Calculated properties

DFT (r2SCAN) run on NiCe3Ge2 (Pnma) finished: Ni atomic magnetic moment μ(Ni) = -0.17 μ_B
r2SCAN+rVV10 run on Sr6TeSe5 (C2/m) finished: E(VB) − E(VB−1) = 0.00 eV
r2SCAN+rVV10 with HSE06 band edges run on Gd2Ti2O7(100) [Fd-3m]/LiZnN(100) [F-43m] (remark: 4f levels left out) finished: valence band offset (Gd2Ti2O7 relative to LiZnN) = -2.55 eV, conduction band offset (Gd2Ti2O7 relative to LiZnN) = 0.0412 eV
DFT (r2SCAN) run on Pd2Pt9Ag (P4/mmm) finished: bare plasma frequency ωpl = 5.81 eV, RMS Fermi velocity = 3.81 ×10⁵ m/s, ρ0λ product = 6.67 ×10⁻¹⁶ Ω m², lowest plasma frequency ωp = 5.49 eV, maximum plasma frequency = 5.97 eV, figure of merit ρλ along the optimal transport axis = 6.27 ×10⁻¹⁶ Ω m²
DFT (r2SCAN) run on pseudocubic Si3P4 (P-43m) finished: maximum phonon wavenumber = 533 cm-1, frequency of the uppermost LO branch as q → 0 = 532 cm-1, mean vibrational frequency = 315 cm-1, TD derived from the average phonon frequency = 604 K, largest gap in the phonon spectrum = 18 cm-1, vibrational energy at 0 K = 58.5 meV/atom
DFT (r2SCAN) run on AuRh2Ba5 (I4/mcm) finished: perceptual lightness L* = 77, a* coordinate in CIELAB color space = 1, CIELAB yellow-blue coordinate b* = -1, CIELAB chroma C* = 2
PBEsol+D3 run on Al3In3P4As2 (P3m1), +2% biaxial strain in the (0001) plane finished: CBM effective mass = 0.08 m_0
DFT (LDA) run on Re3Ir (Pm-3m) finished: mean atomic volume = 14.1 A^3/atom
r2SCAN with HSE06 band edges run on Cu10Te4S13 (Cm), Nb_Te, site 2a at 0.7 0 0.47, in the growth that favours it most (remark: further charges may be stable) finished: defect formation energy at the valence band maximum (q = +1) = 1.84 eV, defect formation energy at the valence band maximum (q = 0) = 2.95 eV
r2SCAN+rVV10 run on ScN(100) [Fm-3m]/ZnO(10-10) [P63mc] finished: ideal work of separation (W_sep) = 1.39 J/m², minimum atom–atom distance between film and substrate = 2.10 angstrom, potential step due to the interface dipole = -1.10 eV
DFT (r2SCAN) run on RhSr2O5 (Pnma) finished: mean atomic volume = 13.3 A^3/atom
r2SCAN+rVV10 run on Pt(100) [Fm-3m]/In2O3(100) [Ia-3] finished: minimum atom–atom distance between film and substrate = 1.97 angstrom
r2SCAN+rVV10 run on C12H15N3O4 (P1) finished: ΔE_hull = 240 meV/atom, cohesive energy of the solid = 4.76 eV/atom, crystallographic density Dx = 1.50 g/cm^3
DFT (r2SCAN) run on GaRh2SrGe (P4/nmm) finished: ε2^inter(3 eV) = 10, ε2^inter(5 eV) = 4.5
GW (G₀W₀@HSE06) run on tetragonal germanium dioxide finished: calculated band-gap energy = 4.76 eV; vs observed: band gap 4.68 eV (rutile, 10 K, optical absorption)
r2SCAN+rVV10 run on HgSbAs (P3m1) (remark: metallic, and in good metals electrons carry most of the heat) finished: Pugh's ductility index (B/G) = 2.21, longitudinal wave speed cL = 2.54 km/s, transverse sound velocity = 1.35 km/s, average sound speed v_avg = 1.51 km/s, Debye temperature = 152 K, theoretical minimum κL = 0.33 W/m·K
G₀W₀@r2SCAN run on ZrGe2O6 (P-31m) finished: calculated Eg,dir − Eg (G0W0, no excitonic effects) = 0.21 eV
PET-OMAD-S (machine-learned potential) run on AlGa2SbTe3 (Cm) finished: B0 = 29 GPa
r2SCAN+rVV10 run on amorphous (SiO2)0.682(La2O3)0.176(CaO)0.141 (remark: a learned potential made the glass; this method failed its lab check; its conductivities tend to be low) finished: κAF(100 K) = 0.363 W/m·K, κAF(150 K) = 0.478 W/m·K, κAF(200 K) = 0.554 W/m·K, κAF(250 K) = 0.608 W/m·K, κAF(400 K) = 0.703 W/m·K, κAF(500 K) = 0.738 W/m·K
DFT (r2SCAN) run on Zn2In3 (P63/mmc) finished: ε2^inter(3 eV) = 7.3, ε2^inter(5 eV) = 2.1
DFT (PBEsol) run on NiBa3O4 (R-3c), -1.2% uniaxial strain along [11-20] (remark: without LO-TO splitting) finished: top zone-centre optical mode = 608 cm-1
MACE-MPA-0 (machine-learned potential) run on Mo2HfC2 (R-3m) finished: formation energy from the elements = -0.45 eV/atom
r2SCAN+rVV10 run on NaBr·2H2O (P21/c), (001) slab, top layer H, then H, O, H (out of BrHO), H, BrO (out of BrHO) and Na, from the bulk band edges finished: surface ionization energy = 7.10 eV
r2SCAN+rVV10 shifted to the HSE06 gap run on Cs5GeAs3 (Pnma) finished: calculated energy difference ΔE (absorption onset minus band gap) = 0.19 eV, threshold energy for direct absorption of 10 per micrometer = 2.01 eV, direct optical absorption coefficient α at λ = 589 nm = 16 per μm, ideal PCE at 0.5 μm absorber thickness (direct transitions only) = 26.6 %